Computed values

compound  space group  functional  remark  result  lab value
Ru2TaSn  I4/mmm  DFT-r2SCAN  the magnetic order is undecided  max. atomic moment 0.58 μB; magnetization 0.00 T; abs(P(EF)) 0.0 %; min(E_non-FM) − EFM -3 meV per magnetic atom  -
VUN2  Pnma, #62  DFT-r2SCAN  the magnetic order is undecided  max. atomic moment 1.16 μB; magnetization 0.28 T; abs(P(EF)) 54 %; min(E_non-FM) − EFM -1 meV per magnetic atom  -
AlGa2Co4Mn  P4/mmm, #123  DFT-r2SCAN  -  max. atomic moment 3.23 μB; min(E_non-FM) − EFM -30 meV per magnetic atom  -
EuBr2  Pnma, #62  r2SCAN+rVV10  -  max. atomic moment 6.91 μB; magnetization 0.94 T; min(E_non-FM) − EFM 1 meV per magnetic atom  -
Mn2Rb3Br7  P63, #173  r2SCAN+U+rVV10  the magnetic order is undecided  max. atomic moment 4.56 μB; magnetization 0.00 T; min(E_non-FM) − EFM -9 meV per magnetic atom  -
MnMgLi2O4  C2/m, #12  r2SCAN+U  -  max. atomic moment 2.64 μB; magnetization 0.00 T; min(E_non-FM) − EFM -2 meV per magnetic atom  -
Pt2PdFe3  Cmmm, #65  r2SCAN+rVV10  -  max. atomic moment 3.28 μB; magnetization 1.51 T; abs(P(EF)) 57 %; min(E_non-FM) − EFM 45 meV per magnetic atom  -
CuPd2Fe3Sb3  Cmme, #67  DFT-r2SCAN  -  max. atomic moment 2.97 μB; magnetization 0.65 T; abs(P(EF)) 37 %; min(E_non-FM) − EFM 10 meV per magnetic atom  -
InNbRh2  Fm-3m, #225  DFT-r2SCAN  -  max. atomic moment 0.40 μB; magnetization 0.20 T; abs(P(EF)) 10 %; min(E_non-FM) − EFM 6 meV per magnetic atom  -
FeMn3  P4/mmm, #123  DFT-r2SCAN  -  max. atomic moment 3.78 μB; magnetization 1.10 T; abs(P(EF)) 76 %; min(E_non-FM) − EFM -156 meV per magnetic atom  -
Fe2MnSi  Fm-3m  DFT-r2SCAN  -  max. atomic moment 2.76 μB; magnetization 0.00 T; abs(P(EF)) 0.0 %; min(E_non-FM) − EFM -50 meV per magnetic atom  saturation moment per atom = 0.525 μB (magnetization)
CoMn2Y3Si3  P4/nmm, #129  DFT-r2SCAN  -  max. atomic moment 3.57 μB; magnetization 0.03 T; abs(P(EF)) 3 %; min(E_non-FM) − EFM -139 meV per magnetic atom  -
PtMnSe3  R-3, #148  r2SCAN+rVV10  -  max. atomic moment 4.18 μB; magnetization 0.00 T; min(E_non-FM) − EFM -79 meV per magnetic atom  -
Co3LiB2  P6/mmm, #191  DFT-PBE  -  max. atomic moment 0.10 μB; magnetization 0.06 T; abs(P(EF)) 36 %; min(E_non-FM) − EFM 1 meV per magnetic atom  -
Fe4PaP12  Im-3, #204  DFT-r2SCAN  -  max. atomic moment 0.77 μB; magnetization 0.05 T; min(E_non-FM) − EFM 5 meV per magnetic atom  -
Cr2NiO6  P42/mnm, #136  r2SCAN+U  -  max. atomic moment 1.53 μB; magnetization 0.55 T; abs(P(EF)) 100 %; min(E_non-FM) − EFM 55 meV per magnetic atom  -
AlNi2O4  Fd-3m, #227  DFT-r2SCAN  the magnetic order is undecided  max. atomic moment 1.34 μB; magnetization 0.53 T; abs(P(EF)) 100 %; min(E_non-FM) − EFM 1 meV per magnetic atom  -
Ni5O6  C2/m  r2SCAN+U  -  max. atomic moment 1.66 μB; min(E_non-FM) − EFM -46 meV per magnetic atom  -
Co3Y2  Cmce, #64  DFT-r2SCAN  -  max. atomic moment 1.81 μB; magnetization 0.00 T; abs(P(EF)) 0.0 %; min(E_non-FM) − EFM -18 meV per magnetic atom  -
MoTiBa2O6  I4/mmm, #139  r2SCAN+U  -  max. atomic moment 1.05 μB; magnetization 0.00 T; min(E_non-FM) − EFM -67.1 meV per magnetic atom  -
LiMn4CrO8  Cm  r2SCAN+U  -  max. atomic moment 3.98 μB; magnetization 0.71 T; min(E_non-FM) − EFM -8 meV per magnetic atom  -
CoZrI5Br  C2/m  r2SCAN+U  -  max. atomic moment 2.58 μB; magnetization 0.00 T; min(E_non-FM) − EFM -5 meV per magnetic atom  -
MnCs3I5  I4/mcm, #140  r2SCAN+rVV10  the magnetic order is undecided  max. atomic moment 4.40 μB; magnetization 0.00 T; min(E_non-FM) − EFM 0.0 meV per magnetic atom  -
AlFeCo2  F-43m, #216  DFT-r2SCAN  -  max. atomic moment 3.00 μB; magnetization 1.29 T; abs(P(EF)) 85 %; min(E_non-FM) − EFM 64 meV per magnetic atom  AlFeCo2 (Fm-3m): saturation magnetisation = 1.23 T (bulk); CoFe0.5Al0.5 (Pm-3m): ordered moment = 2.68 μB (film, 10 nm, for Fe, 300 K, XMCD sum rules)